DFT results

MgLa2Al (Fm-3m) | PET-OMAD-S (machine-learned potential) | elastic constant C11: 41.43 GPa | elastic constant C12: 42.51 GPa | elastic constant C44: 33.84 GPa
berndtite (SnS<sub>2</sub>) (P-3m1, #164) | PBE (remark: from a calculation that gave no moduli) | elastic constant C11: 99.1 GPa | elastic constant C12: 24.3 GPa | elastic constant C13: 0.8 GPa | elastic constant C33: 1.9 GPa | elastic constant C44: 0.4 GPa | elastic constant C66: 37.4 GPa [observed: C33 = 39 GPa (2H (also labelled 1T), trigonal berndtite, single crystal, 295 K, rho*v_L^2 from time-domain Brillouin scattering velocity)]
B<sub>4</sub>C (Cm, #8) | HSE06+D3 (remark: in the model cell's axes, which needn't be the real crystal's) | elastic constant C11: 537 GPa | elastic constant C12: 107 GPa | elastic constant C13: 96.9 GPa | elastic constant C33: 601 GPa | elastic constant C44: 218 GPa | elastic constant C66: 205 GPa
Sn3AuN (Pm-3m) | HSE06 | elastic constant C11: 71.01 GPa | elastic constant C12: 73.57 GPa | elastic constant C44: 5.67 GPa
NaLiBe2Bi2 (P-3m1) | AM05 (remark: doubtful: the cell is unstable against strain in DFT) | elastic constant C11: 98.36 GPa | elastic constant C12: 22.53 GPa | elastic constant C13: 10.54 GPa | elastic constant C33: 41.01 GPa | elastic constant C44: -4.00 GPa
intermetallic PdAg<sub>6</sub> (R-3m, #166) | PET-OMat-S (machine-learned potential) | elastic constant C11: 154.7 GPa | elastic constant C12: 77.73 GPa | elastic constant C13: 55.81 GPa | elastic constant C33: 175.7 GPa | elastic constant C44: 16.76 GPa
intermetallic ZrCoPtZn (F-43m, #216) | MACE-MPA-0 (machine-learned potential) | elastic constant C11: 151.2 GPa | elastic constant C12: 176.0 GPa | elastic constant C44: 70.25 GPa
gold gallium selenide AuGaSe<sub>2</sub> (P4<sub>2</sub>/m, #84) | PET-OMAD-S (machine-learned potential) | elastic constant C11: 15.88 GPa | elastic constant C12: 1.69 GPa | elastic constant C13: 4.98 GPa | elastic constant C33: 46.89 GPa | elastic constant C44: -0.88 GPa
rhombohedral Sb (R-3m, #166) | B3LYP (remark: it relaxed far from the starting structure; from a calculation that gave no moduli) | elastic constant C11: 34.2 GPa | elastic constant C12: 6.8 GPa | elastic constant C13: 0.0 GPa | elastic constant C33: 0.1 GPa | elastic constant C44: 0.0 GPa | elastic constant C66: 13.7 GPa [observed: C11 = 101 GPa (α-As type), C12 = 34.5 GPa (single crystal, 295 K), C13 = 29.2 GPa (single crystal, 295 K), C33 = 42.7 GPa (trigonal, single crystal, 298 K, adiabatic), C44 = 39.6 GPa (trigonal, single crystal, 298 K), C66 = 34.2 GPa (single crystal, ultrasonic pulse echo)]
silver copper silicide Ag<sub>2</sub>CuSi (P4/mmm, #123) | PBEsol (remark: doubtful: the cell is unstable against strain in DFT) | elastic constant C11: 117.1 GPa | elastic constant C12: 135.1 GPa | elastic constant C13: 110.1 GPa | elastic constant C33: 182.0 GPa | elastic constant C44: 49.81 GPa
FeGa6Ge2 (P-62m) | MACE-MPA-0 (machine-learned potential) | elastic constant C11: 69.82 GPa | elastic constant C12: 69.41 GPa | elastic constant C13: 49.81 GPa | elastic constant C33: 64.41 GPa | elastic constant C44: 14.98 GPa
InSnSb (F-43m) | PET-OMAD-S (machine-learned potential) (remark: doubtful: the cell is unstable against strain in DFT) | elastic constant C11: 39.08 GPa | elastic constant C12: 47.27 GPa | elastic constant C44: -4.63 GPa